Task: estimate the DFT-r2SCAN result for Cs1 O6 Sb1 Te1 (Imma).
Answer: quadrupole coupling size (Sb) 119 MHz, highest NQR line (Sb) 34.9 MHz, field gradient Vzz (Te) 9.63 ×10²¹ V/m² and field gradient's asymmetry (Te) 0.65

Q: What does DFT-r2SCAN give for lanthanum aluminum oxide (P-1)?
A: The shear modulus is 46.2 GPa, the Young's modulus is 122 GPa, the Poisson ratio is 0.32, the density is 5.10 g/cm³, the hydrostatic bulk modulus is 105 GPa and the universal anisotropy index is 0.81.
Experimentally, LaAlO3 (perovskite, R-3c) has a density of 6.532 g/cm³ (from unit-cell volume). Experimentally, LaAlO3 (rhombohedral perovskite, R-3c) has a bulk modulus of 177 GPa (XRD).

Task: estimate the r²SCAN + spin-orbit coupling result for hole transport in strontium titanium oxide (P21/m).
Answer: Seebeck coefficient at 900 K (doping 1e+18 per cm³) 822 μV/K, Seebeck coefficient at 900 K (doping 1e+19 per cm³) 624 μV/K, Seebeck coefficient at 900 K (doping 1e+20 per cm³) 426 μV/K and Seebeck coefficient at 900 K (doping 1e+21 per cm³) 229 μV/K

Task: estimate the DFT-r2SCAN result for B1 La1 Ni3 Pt1 (P6/mmm).
Answer: states at the Fermi level per eV per atom of its element (La 5d) 0.37, states at the Fermi level per eV per atom of its element (La 4f) 0.041, states at the Fermi level per eV per atom of its element (Ni 3d) 0.37, states at the Fermi level per eV per atom of its element (Pt 5d) 0.20 and states at the Fermi level per eV per atom of its element (B 2p) 0.24

Task: estimate the DFT-r2SCAN result for Mg1 Rh5 Si2 Y2 (P4/mbm).
Answer: reflectance (450 nm) 41 %, reflectance (550 nm) 55 %, reflectance (633 nm) 59 % and reflectance (650 nm) 59 %

Q: What does DFT-r2SCAN give for the 119Sn Mössbauer spectrum of Nb6SnTe (Pm-3)?
A: The isomer shift against CaSnO3 or SnO2 (Sn) is 1.37 mm/s and the quadrupole splitting (Sn) is 0.00 mm/s.

Task: estimate the DFT-r2SCAN result for Fe1 Mn1 Ni4 (C2/m).
Answer: bulk modulus 183 GPa

Task: estimate the DFT-PBEsol result for Ti4WRu3 (P4/mmm) (on the lattice of Ti4WCo3) (remark: without LO-TO splitting).
Answer: highest zone-center phonon frequency 414 cm⁻¹